Calculations on beta-trilithium nitride (Li3N) in P63/mmc with PET-OMAD-S (machine-learned potential) yield a S(298.15 K) of 56.72 J/(mol K). Measurements on Li3N (P6/mmm) find a standard entropy of 63 J/(mol K).
Calculations on LiKSe in P4/nmm with PET-OMAD-S (machine-learned potential) yield a S(298.15 K) of 103.71 J/(mol K).
Calculations on BiCa2 in I4/mmm with DFT (PBEsol) yield a S(298.15 K) of 127.23 J/(mol K).
Calculations on CaCrO4 in I41/amd with DFT (PBEsol) yield a S(298.15 K) of 121.50 J/(mol K). As measured, CaCrO4 (I41/amd) has a standard entropy of 134 J/(mol K) (tetragonal).
Calculations on Al5W in P6322 with PET-OMAD-S (machine-learned potential) yield a S(298.15 K) of 143.40 J/(mol K).
Calculations on TiTa3C4 in P4/mmm with DFT (PBEsol) yield a S(298.15 K) of 148.08 J/(mol K).
Calculations on ordered Mg0.5Cd0.5S in P3m1 with DFT (PBEsol) yield a S(298.15 K) of 62.70 J/(mol K).
With PET-OMAD-S (machine-learned potential), we obtain for wurtzite zinc(II) sulfide (ZnS) in P63mc (starting from the wurtzite structure) a S(298.15 K) of 58.72 J/(mol K). Measurements on ZnS (cubic, F-43m) find a standard entropy of 57.7 J/(mol K) (298 K).
Calculations on AlB2-type zirconium boride (ZrB2) with PET-OMAD-S (machine-learned potential) yield a S(298.15 K) of 38.34 J/(mol K). Measurements on it find a standard entropy of 35.94 J/(mol K) (298.15 K, adiabatic calorimetry).
Calculations on hcp Ag in P63/mmc with DFT (PBEsol) yield a S(298.15 K) of 41.61 J/(mol K). In experiments on Ag (fcc, Fm-3m), the standard entropy is 42.6 J/(mol K) (298 K).
Calculations on hexagonal close-packed lutecium (Lu) (under 0.5 GPa pressure) with DFT (PBEsol) yield a S(298.15 K) of 49.80 J/(mol K). When Lu (hcp, P63/mmc) at ambient pressure is measured, the standard entropy is 50.96 J/(mol K) (298.15 K).
With PET-OMAD-S (machine-learned potential), we obtain for gamma-molybdenum monocarbide (MoC) in P-6m2 (under 5 GPa pressure) a S(298.15 K) of 27.40 J/(mol K). Measurements on MoC (phase not stated) at ambient pressure find a standard entropy of 36.7 J/(mol K) (298.15 K).
Calculations on BGaAs2 in P-4m2 with DFT (PBEsol) yield a S(298.15 K) of 99.36 J/(mol K).
With DFT (PBEsol), we obtain for Al2BP3 in P3m1 a S(298.15 K) of 112.80 J/(mol K).
With DFT (PBEsol), we obtain for LaCsS2 in R-3m a S(298.15 K) of 158.68 J/(mol K).
Calculations on GeSi3 in R3m with DFT (PBEsol) yield a S(298.15 K) of 89.04 J/(mol K).